[DFT (PBEsol)] Au2CdZn (space group I4/mmm): mean atomic volume = 16.9 Å³/atom
[SevenNet-l3i5 (machine-learned potential)] HfN (space group P-62m), under biaxial strain of -1.5% in the (0001) plane: mean atomic volume = 12.6 Å³/atom [experimental value: unstrained HfN (Fm-3m): volume 11.53 Å³/atom (diffraction)]
[r2SCAN meta-GGA] Al8Co4Y (space group I4/mmm): mean atomic volume = 14.1 Å³/atom
[r2SCAN meta-GGA] PSc4Se3 (space group Pm-3m): mean atomic volume = 19.9 Å³/atom
[r2SCAN+rVV10] CoTe4W (space group P63/mmc): mean atomic volume = 24.4 Å³/atom
[PET-MAD-S 1.6 (machine-learned potential)] AlAs2B (space group P-4m2), under biaxial strain of +0.75% in the (001) plane: mean atomic volume = 18.2 Å³/atom
[r2SCAN+D3(BJ)-ATM] Ca2ZrTiO6 (space group C2/m): mean atomic volume = 12.1 Å³/atom
[r2SCAN meta-GGA] LiErO2 (space group P21/c): mean atomic volume = 12.5 Å³/atom [experimental value: volume 12.66 Å³/atom (diffraction)]
[r2SCAN+rVV10] BrF2RbSn (space group P21/m): mean atomic volume = 26.0 Å³/atom
[r2SCAN meta-GGA] hexagonal MnNiGa (space group P63/mmc): mean atomic volume = 12.9 Å³/atom
[r2SCAN meta-GGA] AgBiF6Tl2 (space group C2/m): mean atomic volume = 18.9 Å³/atom
[HSE06 hybrid DFT] Cd2OSe (space group Pnma): mean atomic volume = 20.5 Å³/atom